Computed values

[DFT-PBEsol] ordered Si0.5Sn0.5 in R-3m, rhombohedral: frequency of the lowest Γ-point optical mode (negative values denote imaginary frequencies) = 26.85 1/cm
[hybrid DFT (HSE06)] (10-10)-oriented CdCo2F6 surface in P-31m, trigonal, thickness t = 9.0 Å: maximum local spin moment = 2.732 μ_B
[MS-PBEl] Fe3Sn in Fm-3m, cubic: density of states within about 0.4 eV of the Fermi energy = 0.890 states/eV per atom, spin polarization near E_F = -51.21 %, maximum local spin moment = 2.598 μ_B [expt.: Fe3Sn (P63/mmc): ordered moment = 2.27 μB (single crystal, for Fe, 2 K, SQUID saturation magnetisation per Fe)]
[G0W0@r2SCAN] NiTa2O6 in P42/mnm, on the r2SCAN+U structure: theoretical band gap E_g = 3.96 eV
[r2SCAN+rVV10] Sb2TeY4 in I-42d, tetragonal: per-atom electron population of the occupied Te(5s) states = 1.6, occupied Te 5s band center relative to the Fermi level = -12.71 eV, per-atom electron population of the occupied Te(5p) states = 4.4, occupied Te 5p band center relative to the Fermi level = -4.49 eV
[DFT (r2SCAN)] BiPt2Sn in Pmmn, orthorhombic: principal component of the electric field gradient at the tin site = 6.73 ×10²¹ V/m², asymmetry parameter of the electric field gradient at Sn = 0.11, principal component of the electric field gradient at the bismuth site = -6.08 ×10²¹ V/m², asymmetry parameter of the electric field gradient at Bi = 0.91, magnitude of the Bi quadrupole coupling constant = 62.1 MHz, highest ν_NQR(Bi) = 9.62 MHz
[DFT (r2SCAN)] Cu2HgO8Ra2Tl2 in I4mm, tetragonal: Néel temperature T_N = 231 K, mean-field ordering temperature = 398 K, paramagnetic Curie temperature θ_p = -315 K, magnon band width = 490 meV, speed of the fastest magnons = 140 km s⁻¹
[DFT (r2SCAN)] Ag2CuMo2 in I4mm, tetragonal, +0.8% [001] uniaxial strain: atomic volume = 15.3 Å³/atom
[r2SCAN+rVV10] C24H16Cu2FeI4N8 in P-1, triclinic: per-atom electron population of the occupied Cu(3d) states = 9.6, barycentre of the filled part of the Cu 3d band referenced to the valence band edge E_v = -1.68 eV, per-atom electron population of the occupied Fe(3d) states = 6.5, barycentre of the filled part of the Fe 3d band referenced to the valence band edge E_v = -1.07 eV, per-atom electron population of the occupied C(2p) states = 2.6, barycentre of the filled part of the C 2p band referenced to the valence band edge E_v = -5.69 eV
[DFT (r2SCAN)] C14 Fe2Hf in P6_3/mmc, hexagonal: mass per unit volume = 11.06 g/cc, E_hull (compound itself excluded from the hull) = 12 meV/atom, crystal binding energy relative to isolated atoms = 5.47 eV/atom, electronic density of states at the Fermi level N(E_F) = 0.52 per eV per atom
[r2SCAN+U] gillespite-type CrO10Si4Sr, evaluated at temperature T = 300 K: median heat-carrier speed in the most thermally conductive direction = 1.8 km s⁻¹
[DFT (r2SCAN)] CLaNNi in P4/nmm, tetragonal: formation energy per atom = -0.61 eV/atom
[HSE06+D3] AuPS2 in Pm, monoclinic: a-axis length = 5.495 Å, cell length b = 3.215 Å, cell parameter along the c axis = 5.540 Å, mass per unit volume = 5.276 g/cc, mean nearest-neighbor separation = 2.102 Å, interaxial angle β in the conventional cell = 110.1 deg
[DFT (r2SCAN)] (101)-oriented Al4MgTe7 surface in C2, monoclinic: surface energy σ = 0.38 J/m2
[r2SCAN with HSE06 band edges] bixbyite In2O3 in Ia-3, cubic, Se_O, under the most favorable growth conditions for the defect (remark: further charges may be stable): formation energy E_f of the defect with charge +4 for a Fermi level at the top of the valence band = -2.79 eV, formation energy E_f of the defect with charge 0 for a Fermi level at the top of the valence band = 2.60 eV
[DFT (r2SCAN)] inverse perovskite InNTb3: dν/dP of the highest-wavenumber mode = 8.0 cm-1/GPa, mode Grüneisen parameter of the highest-frequency phonon = 1.87, minimum mode Grüneisen parameter for frequencies at or above 50 cm-1 = 0.6, K = 93 GPa